## orthorhombic PtS2 (space group Pbca)
DFT-HSE06 results
computed minimum vertical gap between the valence and conduction bands: 2.30 eV
computed fundamental gap including spin–orbit effects: 1.86 eV
computed minimum direct band gap with spin-orbit coupling: 2.21 eV
expt.: PtS2 (P-3m1): band gap = 0.95 eV

## monoclinic C11H12O5 (space group Cc)
DFT-HSE06 results
computed minimum vertical gap between the valence and conduction bands: 4.91 eV
computed fundamental gap including spin–orbit effects: 4.83 eV

## rhombohedral AlTe (space group R3m)
DFT-HSE06 results
computed minimum vertical gap between the valence and conduction bands: 2.42 eV

## α-Y2NCl3
DFT-HSE06 results
computed minimum vertical gap between the valence and conduction bands: 4.85 eV
computed fundamental gap including spin–orbit effects: 4.85 eV

## trigonal HgScNpO6 (space group P312)
DFT-HSE06 results
computed minimum vertical gap between the valence and conduction bands: 2.82 eV
computed fundamental gap including spin–orbit effects: 2.16 eV
computed minimum direct band gap with spin-orbit coupling: 2.33 eV

## K2SrAcO4 (space group P2/m)
DFT-HSE06 results
computed minimum vertical gap between the valence and conduction bands: 0.76 eV

## monoclinic Li4Ni3Fe3Sn2O16 (space group Cm)
r2SCAN+U results
computed minimum vertical gap between the valence and conduction bands: 0.75 eV
computed fundamental gap including spin–orbit effects: 0.32 eV

## orthorhombic SrV2O6 (space group Pnma)
DFT-HSE06 results
computed minimum vertical gap between the valence and conduction bands: 4.35 eV
computed fundamental gap including spin–orbit effects: 4.32 eV

## trigonal MgCr2S4 (space group P-3m1)
DFT-HSE06 results
computed minimum vertical gap between the valence and conduction bands: 2.40 eV

## monoclinic NpF4 (space group C2/c)
DFT-r2SCAN results
computed minimum vertical gap between the valence and conduction bands: 1.57 eV
computed fundamental gap including spin–orbit effects: 1.37 eV

## SrBi2PdO6 (space group R3)
DFT-HSE06 results
computed minimum vertical gap between the valence and conduction bands: 2.28 eV
computed fundamental gap including spin–orbit effects: 2.14 eV
computed minimum direct band gap with spin-orbit coupling: 2.19 eV

## trigonal Cs2OsF6 (space group P-3m1)
DFT-HSE06 results
computed minimum vertical gap between the valence and conduction bands: 2.33 eV

## rhombohedral Rb2Cu3PdF12 (space group R-3m)
DFT-HSE06 results
computed minimum vertical gap between the valence and conduction bands: 3.15 eV

## tetragonal Mg2Cd2Te3Se (space group P-4m2)
r2SCAN+rVV10 results
computed minimum vertical gap between the valence and conduction bands: 1.74 eV

## orthorhombic SrEuGeSe4 (space group Ama2)
DFT-HSE06 results
computed minimum vertical gap between the valence and conduction bands: 1.91 eV

## orthorhombic GeSe
DFT-HSE06 results
computed minimum vertical gap between the valence and conduction bands: 1.38 eV
expt.: smallest direct gap = 1.21 eV (orthorhombic layered, 300 K, photoreflectance)

## La3Zn3Ge2SbO14 (space group P321)
DFT-HSE06 results
computed minimum vertical gap between the valence and conduction bands: 4.91 eV
computed fundamental gap including spin–orbit effects: 4.84 eV
volumetric mass density: 5.80 g cm⁻³
E_hull (compound itself excluded from the hull): 5 meV per atom

## triclinic C10H8N2O4Zn (space group P-1)
DFT-HSE06 results
computed minimum vertical gap between the valence and conduction bands: 3.87 eV
computed fundamental gap including spin–orbit effects: 3.87 eV

## trigonal AgZnF6 (space group P-31c)
DFT-HSE06 results
computed minimum vertical gap between the valence and conduction bands: 1.67 eV

## La2BiNiO6 (space group P21/c)
DFT-HSE06 results
computed minimum vertical gap between the valence and conduction bands: 1.29 eV

## orthorhombic Ca2Ge, r²SCAN-relaxed geometry
r2SCANh results
computed minimum vertical gap between the valence and conduction bands: 0.96 eV

## trigonal RbTmSnBr6 (space group P312)
DFT-HSE06 results
remark: 4f levels left out
computed minimum vertical gap between the valence and conduction bands: 4.26 eV
computed fundamental gap including spin–orbit effects: 4.01 eV
computed minimum direct band gap with spin-orbit coupling: 4.01 eV

## Gd2Mo3O12 (space group C2/c)
DFT-HSE06 results
computed minimum vertical gap between the valence and conduction bands: 4.70 eV

## monoclinic MgBe2Se3 (space group Cc)
GW (G0W0 from r2SCAN) results
computed minimum vertical gap between the valence and conduction bands: 4.67 eV
quasiparticle residue at the top of the valence band: 0.80
quasi-particle pole strength at the conduction band bottom: 0.82
computed fundamental gap including spin–orbit effects: 4.29 eV
computed minimum direct band gap with spin-orbit coupling: 4.66 eV

## monoclinic Mn3Ti5O16 (space group Cm)
r2SCAN+U results
computed minimum vertical gap between the valence and conduction bands: 2.39 eV

## SrUHfS6 (space group P-31c)
r2SCAN+rVV10 results
computed minimum vertical gap between the valence and conduction bands: 1.28 eV
computed fundamental gap including spin–orbit effects: 1.02 eV

## tetragonal MgGa2SiN4 (space group I-42m)
DFT-r2SCAN results
computed minimum vertical gap between the valence and conduction bands: 3.53 eV

## monoclinic Ca2Bi2TiTa2O12 (space group Pc)
DFT-HSE06 results
computed minimum vertical gap between the valence and conduction bands: 3.81 eV
computed fundamental gap including spin–orbit effects: 3.83 eV

## triclinic Y6O5F8 (space group P1)
DFT-HSE06 results
computed minimum vertical gap between the valence and conduction bands: 6.57 eV
computed fundamental gap including spin–orbit effects: 6.56 eV

## hexagonal Sr2CuAgP2 (space group P-6m2)
DFT-HSE06 results
computed minimum vertical gap between the valence and conduction bands: 1.08 eV
computed fundamental gap including spin–orbit effects: 0.63 eV

## MgB8H6 (space group C2/m)
DFT-HSE06 results
computed minimum vertical gap between the valence and conduction bands: 3.53 eV

## trigonal Ag2ScInO4 (space group P-3m1)
DFT-HSE06 results
computed minimum vertical gap between the valence and conduction bands: 3.13 eV
computed fundamental gap including spin–orbit effects: 2.17 eV